Simulation summary

Crystal  Symmetry  System  Theory  Remark  Result  lab value
ordered Ba1.5Sr0.5N2I  P1  -  PET-OMat-S (machine-learned potential)  without LO-TO splitting  top zone-centre optical mode 1255 cm-1  -
TaNb2Pd8  C2/m  -  r2SCAN  -  avg. Im ε_inter for λ from 800 to 2500 nm 40  -
Ba2Au7Sn  P-4m2  -  r2SCAN  -  unscreened Drude plasma energy 3.95 eV; minimum unscreened plasma energy over polarizations 3.20 eV; negative of the ratio of the real to the imaginary part of the permittivity at 633 nm 0.55; solar absorptivity of the opaque material 39 %; visible light transmittance of a 10 nm film 36 %; spectral width of the hyperbolic regime 0.00 eV  -
Cs2MgI2Cl2  I4/mmm  -2.25% uniaxial strain along [100]  PET-MAD-S 1.6 (machine-learned potential)  -  volume 36.9 Å^3/atom  -
WN2  P6422  -  HSEsol  -  formation energy per atom -0.13 eV atom⁻¹  -
SrLaInSeS3  Pmc21  -  r²SCAN+rVV10  -  volume 25.6 Å^3/atom  -
Ba2InNbO6  Fm-3m  missing oxygen atom  r²SCAN with HSE06 band edges  further charges may be stable  no. of unpaired electrons for defect charge +2 0.00; no. of unpaired electrons for defect charge 0 0.00; no. of unpaired electrons for defect charge -1 1; no. of unpaired electrons for defect charge -2 2  -
Mn2ZnC  P63/mmc  -  PBEsol+DMFT at 600 K with a fixed double counting  -  magnetic-ion share of the DMFT DOS at the gap edge where that share is smaller (0 if gapless or if a wide band sets the gap) 0.00 %  -
CuMoO4-III  -  -  r2SCAN  -  bulk elastic modulus 105 GPa  bulk modulus = 62 GPa (γ, second-order Birch-Murnaghan fit, B' fixed at 4, high-pressure powder XRD)
Sr2ZnS3  Pnma  zinc antisite on the sulfur site, site 4c at 0.01 0.25 0.4  r²SCAN with HSE06 band edges  -  no. of unpaired electrons for defect charge +2 0.00; no. of unpaired electrons for defect charge +1 1; no. of unpaired electrons for defect charge 0 0.00; no. of unpaired electrons for defect charge -1 1; no. of unpaired electrons for defect charge -2 0.00  -
Co4PdPt3  I4/mmm  -  EAM (force field)  -  volume 12.9 Å^3/atom  -
TlHg2AlBr4  P1  -  r²SCAN+rVV10  -  energy above the convex hull 73 meV atom⁻¹; cohesive energy per atom 2.52 eV atom⁻¹; mass density 6.16 g cm⁻³; formation enthalpy with spin-orbit coupling -0.792 eV atom⁻¹  -
ullmannite-type IrSbSe  P213  at 600 K  r2SCAN  -  κph 7.7 W/(m·K); kL (no isotope scattering) 7.8 W/(m·K); κL at 100 nm grain size 4.7 W/(m·K); lattice thermal diffusivity αL 3.8 mm²/s; isochoric heat capacity per unit volume 2.03 MJ/(m³ K); heat-capacity-weighted mean anharmonic linewidth relative to frequency (%) 0.59  -
glassy Fe67P17Y16  -  -  r2SCAN  a learned potential made the glass  ρ 6.236 g cm⁻³; formation energy E_f -0.246 eV atom⁻¹  -
antifluorite Mg2C  -  phosphorus-for-carbon substitution  HSE06  -  transition level ε(+/0) measured from the VBM 1.38 eV; transition level ε(+/0) measured down from the CBM 0.02 eV  -
InTa2Te4  Imm2  -  r²SCAN+rVV10  -  reflectance at 450 nm 39 %; reflectance at 550 nm 39 %; reflectance at 633 nm 40 %; reflectance at 650 nm 39 %  -
Tl2InTaCl8  P2/m  -  r²SCAN+rVV10  -  me* 0.93 m₀  -
CsAg2NbCl8  P-1  -  HSE06  -  calculated min. direct gap 1.04 eV; calculated band gap with SOC 1.03 eV  -
BiSeI  C2/m  -  HSE06+D3(BJ)  -  formation energy per atom -0.62 eV atom⁻¹  BiSeI (Pnma): formation enthalpy = -102.7 kJ/mol (powder, 298 K, EMF of concentration cells)
MoN  Pm-3m  (110) surface, ending in half a plane of Mo2N2 over MoN  r2SCAN  -  mean in-plane tensile surface stress 1.3 N/m  -
TiNb2Rh  P4mm  -  r2SCAN  metallic, and in good metals electrons carry most of the heat  Pugh ratio (K/G) 3.18; longitudinal sound velocity 5.57 km/s; vt 2.62 km/s; mean acoustic wave velocity 2.95 km/s; T_Debye 346 K; minimum lattice thermal conductivity κ_min 0.93 W/(m·K)  -
Sc4AsTeSeS  P2/m  on the lattice of Sc4SbTeSeS  LDA  -  near-Fermi-level density of states (DOS, window half-width ≈ 0.2 eV) 0.541 states/eV per atom  -
Y7Rh2Te2  Imm2  -  r2SCAN  -  Y 4d projected DOS at the Fermi level (states/eV per Y atom) 0.79; Rh 4d projected DOS at the Fermi level (states/eV per Rh atom) 0.24; Te 5s projected DOS at the Fermi level (states/eV per Te atom) 0.010; Te 5p projected DOS at the Fermi level (states/eV per Te atom) 0.047  -
Y2ZrCu6  P6/mmm  -  LDA  -  near-Fermi-level density of states (DOS, window half-width ≈ 0.2 eV) 0.697 states/eV per atom  -